Computed values

compound & symmetry & case & functional & result & experiment \\
\hline
wurtzite gallium nitride & P6$_3$mc & pair made of a sulfur substitutional on nitrogen and an indium substitutional on gallium ($\mathrm{S_{N}}$–$\mathrm{In_{Ga}}$) & HSE06 & E$_{bind}$ (energy cost of separating the pair) for $\mathrm{In_{Ga}}^{0}$ + $\mathrm{S_{N}}^{1+}$ -> ($\mathrm{In_{Ga}}$–$\mathrm{S_{N}}$)$^{1+}$ -0.21 eV & - \\
Na$_2$MgPaS$_4$ & P2/m & - & HSE06 & largest absolute integrated magnetization in any Pa atomic sphere 0.90 μB & - \\
BaPt$_2$SnBi & P2$_1$/m & neutral tin-site vacancy ($\mathrm{V_{Sn}}$) & r2SCAN & net moment change per monovacancy (ΔM$_{vac}$) 0.00 μB & - \\
TlNpBr5 & C2/c & - & r2SCAN+U & magnetic moment 0.4 μB/atom & - \\
MgGa2Se4 & Pnnm & - & HSE06 & calculated energy gap 2.3 eV & MgGa2Se4 (defect chalcopyrite-like, tetragonal, I-4): band gap 2.96 eV (powder, 300 K, UV-Vis-NIR diffuse reflectance) \\
C$_{18}$H$_{38}$Cl$_4$CrO$_4$Zn$_2$ & P$\bar{1}$ & - & r2SCAN+rVV10 & shear modulus μ 7.0 GPa; elastic modulus (E) 17.8 GPa; Poisson ratio (ν) 0.26; ρ 1.73 g/cc; bulk modulus 12.1 GPa; universal anisotropy index A^U 0.84 & - \\
SrZnIn$_2$ & Cmcm & - & r2SCAN & interband ε$_2$ at 3 eV 13; interband ε$_2$ at 5 eV 4.3 & - \\
Cs$_2$Ba$_3$Cu$_2$Sb$_2$S$_{10}$ & C2/m & - & r2SCAN and r2SCAN+rVV10 & ε$_s$ 12 & - \\